First-principles data

| Formula | Space group | System | Method | Remark | Result | lab value |
|---|---|---|---|---|---|---|
| MnTaB3 | Cmcm, No. 63 | - | r2SCAN meta-GGA | - | E_f -0.63 eV per atom | - |
| CsNaTlBr3 | P21/m | - | HSE06 hybrid DFT | - | calculated Eg (direct) 4.37 eV; calculated Eg (with SOC) 3.85 eV; calculated lowest direct energy gap with spin–orbit effects 3.95 eV | - |
| C2H6N4O4PRb | Fdd2, No. 43 | - | r²SCAN+rVV10 shifted to the HSE06 gap | - | refractive index in the long-wavelength limit 1.62; optical dielectric constant 2.63; RI at 589 nm 1.64; Δn(λ → ∞) 0.102; optical anisotropy Δn (589 nm) 0.109; Vd 56 | - |
| AlInMgF6 | P312, No. 149 | electrons | r²SCAN + SOC | - | thermoelectric power at 900 K and a carrier density of 1e+18 cm⁻³ -729 μV/K; thermoelectric power at 900 K and a carrier density of 1e+19 cm⁻³ -531 μV/K; thermoelectric power at 900 K and a carrier density of 1e+20 cm⁻³ -334 μV/K; thermoelectric power at 900 K and a carrier density of 1e+21 cm⁻³ -150 μV/K | - |
| PuO2 | Fm-3m | - | r²SCAN+U | - | maximum sphere-projected spin moment 3.64 μB | - |
| RbHoO2 | R-3m | at 300 K | r2SCAN meta-GGA | - | median MFP of heat-carrying phonons 20 nm; v_median of heat-carrying phonons 2.4 km/s; median lifetime of heat-carrying phonons 9.0 ps | - |
| TiGaCr3Se8 | R3m, No. 160 | neutral titanium on the chromium site (TiCr), 26-atom cell, μi = μi(pure element) | r²SCAN+rVV10 | doubtful: it includes the strain energy of another functional's geometry | defect formation enthalpy ΔHf -1.36 eV | - |
| Mn2FeTi3P6O24 | R3, No. 146 | - | r²SCAN+U shifted to the HSE06 gap | - | RI at 589 nm (polarization ⊥ c) 1.89; nc(589 nm) 1.86 | - |
| SrCaAg2P2 | P-3m1 | - | r2SCAN meta-GGA | - | abs(CQ) for Ca 0.127 MHz; highest zero-field quadrupole resonance frequency of the Ca nuclei 0.027 MHz; EFG tensor eigenvalue Vzz for Ag 21.3 ×10²¹ V/m²; EFG asymmetry (Ag) 0.00; EFG tensor eigenvalue Vzz for P -3.44 ×10²¹ V/m²; EFG asymmetry (P) 0.00 | - |
| Pd2P | Fm-3m, No. 225 | - | DFT-LDA | - | lowest optical phonon frequency at Γ (imaginary shown as negative) 166.2 1/cm | - |
| La2Rh4Sb3Te | P-4m2 | - | r2SCAN meta-GGA | - | average partial charge on lanthanum by Bader partitioning 1.60 e; average partial charge on rhodium by Bader partitioning -0.76 e; average partial charge on antimony by Bader partitioning -0.01 e; average partial charge on tellurium by Bader partitioning -0.11 e | - |
| Cu3Mn4S8 | Cm | - | r2SCAN meta-GGA | - | average partial charge on copper by Bader partitioning 0.58 e; average partial charge on manganese by Bader partitioning 1.30 e; average partial charge on sulfur by Bader partitioning -0.87 e | - |
| In2Zn2Pd4Ba3 | P-3m1, No. 164 | - | r2SCAN meta-GGA | - | EFG tensor eigenvalue Vzz for Zn 7.27 ×10²¹ V/m²; EFG asymmetry (Zn) 0.00; abs(CQ) for Zn 21.5 MHz; highest zero-field quadrupole resonance frequency of the Zn nuclei 6.44 MHz; EFG tensor eigenvalue Vzz for In 1.53 ×10²¹ V/m²; EFG asymmetry (In) 0.00 | - |
| AlZnIr2Co2Zr2 | P-4m2, No. 115 | - | r2SCAN meta-GGA | - | occupation n_4d per Zr atom 3.2; band center ε_4d − EF of occupied Zr states -2.83 eV; occupation n_3d per Co atom 7.9; band center ε_3d − EF of occupied Co states -1.82 eV; occupation n_5d per Ir atom 8.1; band center ε_5d − EF of occupied Ir states -2.99 eV | - |
| In6CdZn2W3 | Fmmm, No. 69 | - | r2SCAN meta-GGA | - | E_f 0.41 eV per atom | - |
| chalcopyrite InLiSe2 | - | for T = 300 K | r²SCAN+rVV10 | - | phonon frequency at which cumulative κ_lat reaches 50% of the total 32 1/cm; phonon frequency at which cumulative κ_lat reaches 90% of the total 71 1/cm | - |
| Ba2SiAs2 | P21/c, No. 14 | - | r²SCAN+rVV10 | - | G 25.6 GPa; Young modulus 63.4 GPa; Poisson ratio (ν) 0.24; mass per unit volume 4.91 g/cm^3; bulk modulus B 40.2 GPa; universal anisotropy index (5G_V/GR + KV/KR − 6) 0.60 | - |
| Al2Ni4La2Ca | C2/m, No. 12 | - | r2SCAN meta-GGA | - | absorption cross section per unit volume of a small sphere in water from 400 to 700 nm 18 μm²/μm³; absorption cross section per unit volume of a small sphere in water from 700 to 1350 nm 5.6 μm²/μm³ | - |
| Al2Ca3Ge4 | C2/m, No. 12 | - | r2SCAN meta-GGA | - | absorption cross section per unit volume of a small sphere in water from 400 to 700 nm 11 μm²/μm³; absorption cross section per unit volume of a small sphere in water from 700 to 1350 nm 7.2 μm²/μm³ | - |
| PaYCe2O8 | I-4m2, No. 119 | - | r2SCAN meta-GGA | - | B0 200 GPa | - |
| AlZnDy | P-62m, No. 189 | - | SevenNet-l3i5 (machine-learned potential) | - | E_f -0.47 eV per atom | - |
| UPu3P4 | Pm-3m | - | r2SCAN meta-GGA | - | magnitude of the U spin magnetic moment with spin-orbit coupling 1.97 μB; magnitude of the Pu spin magnetic moment with spin-orbit coupling 4.42 μB | - |
| TiSn2O4 | P42/mbc, No. 135 | iridium dopant on a tin site (IrSn), 1 out of 8 | DD-RSH-CAM | - | calculated largest energy gap near the Fermi level 2.335 eV; calculated E_gap (HOMO-LUMO) 2.335 eV; total spin magnetic moment of the cell 1 μB; maximum site-projected spin moment 0.801 μB | undoped TiSn2O4 (P42/mbc): band gap 1.5 eV (powder, surface photovoltage spectroscopy) |
| CsAuS | Cmcm | holes | HSE06 + SOC | - | thermoelectric power at 900 K and a carrier density of 1e+18 cm⁻³ 703 μV/K; thermoelectric power at 900 K and a carrier density of 1e+19 cm⁻³ 505 μV/K; thermoelectric power at 900 K and a carrier density of 1e+20 cm⁻³ 311 μV/K; thermoelectric power at 900 K and a carrier density of 1e+21 cm⁻³ 142 μV/K | - |
| K2Co(HPO3)2·2H2O(100) surface | C2/m, No. 12 | H-terminated, with K beneath, from the bulk band edges | HSE06 hybrid DFT | - | VBM depth below vacuum 5.42 eV | - |
| LiP3 | I212121 | - | r²SCAN+rVV10 | - | net magnetization 0.00 μB/atom | - |
| TaRbP2O8 | C2/m, No. 12 | - | EV93 | doubtful | CBM effective mass 1.16 m_e | - |
| ScCuLa2Te5 | Cmc21, No. 36 | - | r²SCAN+rVV10 | - | 11 component of the elastic stiffness tensor in Voigt notation 109 GPa; 12 component of the elastic stiffness tensor in Voigt notation 37.3 GPa; 13 component of the elastic stiffness tensor in Voigt notation 41.3 GPa; 22 component of the elastic stiffness tensor in Voigt notation 93.1 GPa; 23 component of the elastic stiffness tensor in Voigt notation 35.8 GPa; 33 component of the elastic stiffness tensor in Voigt notation 86.2 GPa | - |
| Hg3Sb2Br2 | P-1, No. 2 | - | r²SCAN+rVV10 | - | formation energy relative to the convex hull 56 meV per atom; cohesive energy per atom 1.78 eV per atom; mass per unit volume 7.10 g/cm^3; heat of formation with spin-orbit effects included -0.238 eV per atom | - |
| fluorite-type Sn2Pt | - | - | TPSS | doubtful | density of states within about 0.4 eV of the Fermi energy 0.427 states/eV per atom | - |
| GaNiP | F-43m, No. 216 | constrained to the NiAlP lattice | DFT-LDA | - | density of states within about 0.2 eV of the Fermi energy 0.275 states/eV per atom; average Fermi velocity 6.362 10⁵ m/s; maximum site-projected spin moment 0.000 μB | - |
| Be4KP3 | P4/mmm, No. 123 | - | r²SCAN shifted to the HSE06 gap | - | RI at 589 nm (polarization ⊥ c) 2.91; nc(589 nm) 2.92 | - |